Measured properties

HfO2 (Fm-3m, 12 atoms per cell, diffraction) | measured | unit cell volume 133.8 Å³, or 11.15 Å³ per atom
LiH5CSNO4 (C2/c, 104 atoms per cell, 293 K, diffraction) | measured | unit cell volume 913.8 Å³, or 8.79 Å³ per atom
C3H6O2N10 (Pc, 42 atoms per cell, 153 K, diffraction) | measured | unit cell volume 437 Å³, or 10.40 Å³ per atom
Ba3Ta2S8 (P2/m, Z = 3, diffraction) | measured | unit cell volume 977.4 Å³, or 25.06 Å³ per atom
K2Mo6Se6 (Tl2Mo6Se6 type, P63/m, Z = 1, single crystal, X-ray diffraction) | measured | unit cell volume 318.7 Å³, or 22.76 Å³ per atom
PrCd11 (BaHg11 type, Pm-3m, Z = 3) | measured | unit cell volume 805.9 Å³, or 22.39 Å³ per atom
Fe (δ (bcc), Im-3m, 2 atoms per cell, high-temperature phase, X-ray diffraction) | measured | unit cell volume 25.15 Å³, or 12.58 Å³ per atom
YRh (Pm-3m, 2 atoms per cell, diffraction) | measured | unit cell volume 39.55 Å³, or 19.77 Å³ per atom
K2Li4UO6 (P-3m1, 13 atoms per cell, diffraction) | measured | unit cell volume 177.3 Å³, or 13.64 Å³ per atom
NaEuAsS4 (Ama2, Z = 4, 100 K, diffraction) | measured | unit cell volume 673.7 Å³, or 24.06 Å³ per atom
NaPN2 (I-42d, Z = 4, diffraction) | measured | unit cell volume 172.5 Å³, or 10.78 Å³ per atom
H16PbC6N2Cl4 (P212121, 116 atoms per cell, 100 K, diffraction) | measured | unit cell volume 1780 Å³, or 15.35 Å³ per atom
Cs3Cr2Cl9 (hexagonal, K3W2Cl9-related, P63/mmc, 28 atoms per cell) | measured | unit cell volume 809.4 Å³, or 28.91 Å³ per atom
CsYHgSe3 (Cmcm, Z = 4, 153 K, diffraction) | measured | unit cell volume 735.5 Å³, or 30.65 Å³ per atom
ThIr2 (Fd-3m, 24 atoms per cell, diffraction) | measured | unit cell volume 446.3 Å³, or 18.60 Å³ per atom
CeNi9Si4 (I4/mcm, 56 atoms per cell, polycrystal, X-ray powder diffraction) | measured | unit cell volume 703.9 Å³, or 12.57 Å³ per atom